r2SCANh run on infinite-layer SrCuO2 finished: computed least direct gap = 2.25 eV, density = 5.81 g/cm³ [observed: SrCuO2 (Cmcm): band gap = 1.42 eV (single crystal, 300 K, polarized absorption), density = 5.32 g/cm³ (single crystal, X-ray density)]
HSE06 run on CsNaTl2Be2F8 (P3m1) finished: computed least direct gap = 6.08 eV, density = 5.25 g/cm³, energy above competing phases = 21 meV/atom
HSE06 run on KLuP2S6 (P21) finished: computed least direct gap = 3.76 eV
HSE06 run on CsHgNbTe4 (I-4) finished: computed least direct gap = 1.98 eV
HSE06 run on POBr9 (P-1) finished: computed least direct gap = 2.96 eV
HSE06 run on rhombohedral Cr2S3 (R-3) finished: computed least direct gap = 1.40 eV [observed: band gap = 0.98 eV (powder, UV-Vis absorption)]
HSE06 run on Hg3SnF6 (R-3) finished: computed least direct gap = 3.36 eV
HSE06 run on CsAlF4 (P4/mmm) finished: computed least direct gap = 9.88 eV
r2SCAN+rVV10 run on As2O3 (Cc), no spin finished: computed least direct gap = 4.48 eV [observed: As2O3 (monoclinic, P21/c): band gap = 4.0 eV]
r2SCAN run on Na5CoO4 (C2) finished: computed least direct gap = 0.92 eV
HSE06 run on hexagonal sodium phosphide finished: computed least direct gap = 1.10 eV, density = 1.80 g/cm³, energy above competing phases = -151 meV/atom [observed: density = 1.74 g/cm³ (hexagonal, calculated density)]
HSEsol run on Zn3Al2Te6 (R3) finished: computed least direct gap = 2.52 eV, density = 5.20 g/cm³, energy above competing phases = 20 meV/atom
HSE06 run on VO2F (Cc) finished: computed least direct gap = 3.53 eV
HSEsol run on Na2BaSbH (P4/mbm) finished: computed least direct gap = 0.36 eV, density = 3.82 g/cm³
HSE06 run on CrSCl (chromium sulfide chloride) (Pmmn) finished: computed least direct gap = 1.88 eV
r2SCAN+U run on Sr5Y2Mn2O10 (R-3m) finished: computed least direct gap = 2.02 eV
HSE06 run on PbSn4SiO4(PO4)2 (Iba2) finished: computed least direct gap = 4.36 eV
r2SCAN run on LiNi2O4 (Imma) finished: computed least direct gap = 0.67 eV
r2SCAN+rVV10 run on CuGaI2Br2 (P-4) finished: computed least direct gap = 2.03 eV
r2SCAN+U run on SrFeSi2O6 (Cmcm) finished: computed least direct gap = 3.42 eV
HSE06 run on Cs2Tl2V2O7 (P3m1) finished: computed least direct gap = 4.50 eV
r2SCAN+rVV10 run on ZnS2 (zinc disulfide) (P-42_1m) finished: computed least direct gap = 2.36 eV
HSE06 run on AgBI4 (I-4) finished: computed least direct gap = 4.05 eV
r2SCAN run on Sr2CrSbO6 (R-3) finished: computed least direct gap = 1.94 eV